First-principles data

| formula | space group | system | experimental value | functional | result |
|---|---|---|---|---|---|
| S2Br2 | Aea2, orthorhombic | - | - | r2SCAN+rVV10 | Bader partial charge averaged over S sites 0.13 e; Bader partial charge averaged over Br sites -0.13 e |
| cubic BAs | F-43m | +1.8% shear strain between [110] and [001] | unstrained BAs (cubic (zinc blende), F-43m): band gap 1.82 eV (single crystal, 300 K, UV-visible absorption) | HSE06 | calculated band-gap energy 1.78 eV |
| Cs3Ca2PaO6 | C2/m | - | - | r²SCAN | O 2p orbital occupancy per atom 5.1; occupied O 2p band center relative to the valence band maximum -1.23 eV |
| PtGeS3 | C2/m, monoclinic | at 300 K | - | r2SCAN+rVV10 | phonon thermal conductivity along the a axis 1.6 W m⁻¹ K⁻¹; lattice contribution to the b-axis thermal conductivity 55 W m⁻¹ K⁻¹; κL,c 1.9 W m⁻¹ K⁻¹ |